At the r2SCAN with HSE06 band edges level, a lanthanum atom occupying a barium lattice site in orthorhombic Ba2VN3 (barium vanadium nitride) in Cmce (at (0, 0.14, 0.58), Wyckoff 8f, defect E_form minimized over allowed chemical potentials) (remark: further charges may be stable) shows a formation energy with Fermi level in mid gap of -1.19 eV. At the r2SCAN+rVV10 level, a tetragonal intermetallic Y2Rh3AuCd2(113) slab in P-4m2 shows a work function of 3.8 eV. According to r2SCAN and r2SCAN+rVV10, orthorhombic NH4NaSO4·2H2O in P212121 (remark: signs depend on the cell's orientation) has an electrons' part of the Pockels coefficient (r41) of 0.12 pm/V, an electrons' part of the Pockels coefficient (r52) of 0.12 pm/V and an electrons' part of the Pockels coefficient (r63) of 0.12 pm/V. According to PET-OMAD-S (machine-learned potential), orthorhombic TiMoSiGe in Pmm2 has a lowest optical phonon at the zone centre (negative if imaginary) of 54.39 cm⁻¹. According to r2SCAN meta-GGA, Sc2ZrInN in P4/mmm has an interband ε2 (3 eV) of 15 and an interband ε2 (5 eV) of 6.6. At the SevenNet-0 (machine-learned potential) level, C15 NbCo2 (+3% axial strain in the [111] direction) shows a lowest optical phonon at the zone centre (negative if imaginary) of 43.21 cm⁻¹. At the r2SCAN+D3(BJ) level, rhombohedral gallium(II) sulfide (GaS) in R-3m (P = 2 GPa) shows a volume of 20 Å³/atom. As measured, GaS (P63/mmc) at ambient pressure has a volume of 21.57 Å³/atom (diffraction). At the r2SCAN meta-GGA level, Sc5Ge3 in I4/mcm shows a nearest neighbours (Sc–Ge) of 2.73 Å.